DFT results

SrZrN2 [No. 123] by r²SCAN (remark: the magnetic order is undecided) -> maximum atomic magnetic moment μ_max 0.34 Bohr magnetons, saturation magnetic polarisation Js 0.12 T, absolute DOS spin polarization at EF 63 %, energy change from FM to the most stable non-FM ordering 2 meV per magnetic atom
3R-tantalum diselenide by r²SCAN+rVV10 (remark: the magnetic order is undecided) -> maximum atomic magnetic moment μ_max 0.40 Bohr magnetons, absolute DOS spin polarization at EF 40 %
tetragonal diiron boride by PBE -> maximum atomic magnetic moment μ_max 1.87 Bohr magnetons, saturation magnetic polarisation Js 1.58 T, absolute DOS spin polarization at EF 22 %, energy change from FM to the most stable non-FM ordering 101 meV per magnetic atom [experiment: ordered moment 1.9 μB (tetragonal CuAl2-type, for Fe), saturation magnetisation 1.596 T (tetragonal, 293 K)]
W2Fe3Co [No. 194] by PBEsol -> maximum atomic magnetic moment μ_max 1.10 Bohr magnetons, saturation magnetic polarisation Js 0.51 T, absolute DOS spin polarization at EF 23 %, energy change from FM to the most stable non-FM ordering 16 meV per magnetic atom